Computed values

Formula; Space group; System; Method; Remark; Result; observed
orthoferrosilite (ferrous metasilicate); -; -; r²SCAN+U; -; "G-modulus 54.1 GPa; E-modulus 136 GPa; Poisson's ratio (μ) 0.26; density 3.97 g/cm3; bulk modulus 90.2 GPa; A_U 0.28"; shear modulus 52 GPa (ferrosilite, 298 K, Voigt-Reuss-Hill average), Poisson's ratio 0.28 (295 K, Voigt-Reuss-Hill average of measured elastic constants), density 3.99 g/cm³ (ferrosilite), bulk modulus 100 GPa (orthoferrosilite)
BaPdSnSi2; I4mm, #107; -; r²SCAN; -; mean atomic volume 22.5 Å³ per atom; -
BaMnS3; Pnma, #62; -; r²SCAN; -; "shortest Mn–S distance 2.33 Å; shortest Ba–S distance 3.19 Å"; -
Ti4Ta4Mo3; C2/m, #12; -; r²SCAN; -; "400–700 nm absorption cross section per volume of a sphere in water in the small-particle limit 12 μm²/μm³; 700–1350 nm absorption cross section per volume of a sphere in water in the small-particle limit 4.1 μm²/μm³"; -
BiIn3S4; Cc, #9; interstitial In, Δμ at the growth limit of lowest defect ΔH_f; r²SCAN+rVV10 with HSE06 band edges; -; "defect formation energy ΔH_D,q (q = +1, E_F = E_V) -0.12 eV; defect formation energy ΔH_D,q (q = 0, E_F = E_V) 1.07 eV"; -
Mg5Au3; I4/mcm; -; r²SCAN; -; g(E_F) 0.18 per eV per atom; -
SnGe6Si; P3m1; at 1.5 GPa; N12; -; lowest Γ-point phonon frequency excluding acoustic modes (imaginary reported as negative) 41.92 1/cm; -
Ba2AuAl7; P-4m2, #115; -; SCAN; -; mean atomic volume 22.9 Å³ per atom; -
Sr2Fe3O6Te; I-42m, #121; -; r²SCAN; -; "maximum atomic magnetic moment μ_max 3.55 Bohr magnetons; magnetization 0.00 T; energy gain of the FM state over the most stable alternative spin configuration -440 meV per magnetic atom"; -
BaLa2Pt; R3m, #160; in the unit cell of BaLa2Co; HSE06; -; theoretical electronic band gap 0.00 eV; -
Rb3KZn2F9; P-3m1, #164; -; r²SCAN; -; "number of electrons in occupied 4p states per Rb atom 6.0; barycentre of the filled part of the Rb 4p band referenced to the Fermi energy -7.69 eV; number of electrons in occupied 3p states per K atom 6.0; barycentre of the filled part of the K 3p band referenced to the Fermi energy -9.90 eV; number of electrons in occupied 3d states per Zn atom 9.8; barycentre of the filled part of the Zn 3d band referenced to the Fermi energy -4.07 eV"; -
CdSbO2Cl; P2_1/m, #11; -; r²SCAN; -; "principal component of the electric field gradient at the chlorine site 5.91 ×10²¹ V/m²; EFG asymmetry parameter η at the Cl site 0.23; magnitude of the Cl quadrupole coupling constant 11.7 MHz; max. NQR freq. (Cl) 5.90 MHz"; -
Heusler GdCu2In; -; -; r²SCAN; -; "number of electrons in occupied 5d states per Gd atom 2.6; barycentre of the filled part of the Gd 5d band referenced to the Fermi energy -2.29 eV; number of electrons in occupied 4f states per Gd atom 7.0; barycentre of the filled part of the Gd 4f band referenced to the Fermi energy -5.00 eV; number of electrons in occupied 3d states per Cu atom 9.7; barycentre of the filled part of the Cu 3d band referenced to the Fermi energy -2.94 eV"; -
L12 CrPt3; Pm-3m; -; WC; -; "density of electronic states g(E) within roughly 0.2 eV on either side of the Fermi level 1.278 states/eV per atom; average Fermi velocity 2.916 10⁵ m/s; spin polarization near the Fermi level 56.55 %; maximum atom-resolved spin moment 2.766 Bohr magnetons"; ordered moment 2.88 μB (for Cr, polarized neutron diffraction)
BiOCl; -; sheet; GGA-PBEsol; -; ΔH_f -1.32 eV per atom; -
Ga2TeS2; I4_1md, #109; -; r²SCAN+rVV10; -; "principal component of the electric field gradient at the gallium site -4.75 ×10²¹ V/m²; EFG asymmetry parameter η at the Ga site 0.60; magnitude of the Ga quadrupole coupling constant 19.6 MHz; max. NQR freq. (Ga) 10.4 MHz; principal component of the electric field gradient at the tellurium site -54.4 ×10²¹ V/m²; EFG asymmetry parameter η at the Te site 0.41"; -
Li2CoSn3O8; R-3m, #166; neutral O vacancy defect, O-rich chemical potentials; r²SCAN; -; ΔE_f 4.20 eV; -
GaAl6P4As3; R3m, #160; -; r²SCAN; -; effective mass of electrons 0.33 m_0; -
orthorhombic lithium thioindate; -; -; r²SCAN; -; "electron DOS mass m_de 0.34 m_0; effective conduction band density of states (300 K) 5e+18 cm^-3; ΔE to next CB 0.76 eV; m_h 1.6 m_0; density of states effective mass of holes 2.4 m_0; effective valence band density of states (300 K) 9.6e+19 cm^-3"; -
Ca2HgTe4O10Cl2; P-1, #2; -; r²SCAN; -; "principal component of the electric field gradient at the calcium site 2.83 ×10²¹ V/m²; EFG asymmetry parameter η at the Ca site 0.53; magnitude of the Ca quadrupole coupling constant 2.79 MHz; max. NQR freq. (Ca) 0.580 MHz; principal component of the electric field gradient at the chlorine site 6.63 ×10²¹ V/m²; EFG asymmetry parameter η at the Cl site 0.36"; -
gold(001) on an Al-terminated vanadium aluminum carbide (0001) substrate; -; -; r²SCAN+rVV10; this method failed its lab check; "separation work 3.35 J/m2; W_adh (upper limit 2 × metal surface energy) 2.79 J/m2; Young's contact angle 0 degrees"; -
Tl2PdClBr3; Amm2, #38; -; SCAN+rVV10; -; ΔH_f -0.89 eV per atom; -
barium ditelluride (112) (I4/mcm) on a strontium pyroniobate (010) (Cmc2_1) substrate; -; -; r²SCAN+rVV10; -; "ideal work of separation (W_sep) 0.57 J/m2; minimum distance across the interface d_min 2.71 Å; dipole-induced potential shift at the interface 0.22 eV"; -
HfZr3Pd2; P4mm; -; PET-OMat-S (machine-learned potential); -; mean atomic volume 20.0 Å³ per atom; -
Ca6SnO8; Fm-3m, #225; H in an interstitial position; DD-RSH-CAM; -; "E(+/−) - E_VBM 5.27 eV; E_CBM - E(+/−) 1.26 eV"; -
KBi3O4Br2; Amm2, #38; -; r²SCAN; -; mean atomic volume 20.8 Å³ per atom; -
Sc3MgCo2; P4/mmm; -; r²SCAN; -; "maximum atomic magnetic moment μ_max 1.32 Bohr magnetons; magnetization 0.11 T; spin polarization ratio at the Fermi energy (absolute value) 86 %; energy gain of the FM state over the most stable alternative spin configuration 12 meV per magnetic atom"; -
Pb2Ge3SeTe4; Imm2, #44; -; HISS; -; effective mass of electrons 0.19 m_0; -
RbTi2Cl7; P2_1/m, #11; -; r²SCAN+U+rVV10 shifted to the HSE06 gap; -; "direct absorption edge (α = 1 μm⁻¹) 2.78 eV; theoretical E_onset − E_g 0.01 eV; direct absorption edge (α = 10 μm⁻¹) 4.58 eV; direct absorption coefficient at 589 nm 0.00 per μm; ideal solar cell efficiency for a 0.5 μm thick absorber with direct absorption only 4.0 %"; -
Sr4PbTe5; I4/mmm, #139; -; r²SCAN+rVV10; -; "electron DOS mass m_de 0.83 m_0; effective conduction band density of states (300 K) 1.9e+19 cm^-3; ΔE to next CB 0.32 eV; m_h 0.28 m_0; density of states effective mass of holes 1.0 m_0; effective valence band density of states (300 K) 2.5e+19 cm^-3"; -
MnCoIr2; P4/mmm; -; r²SCAN; -; mean atomic volume 13.1 Å³ per atom; -
perovskite praseodymium gallate; -; -; HSE06; without spin-orbit coupling; min[E_CB2(k) − E_CB1(k)] for k near the CBM (HSE06, up to 5 eV) 0.57 eV; -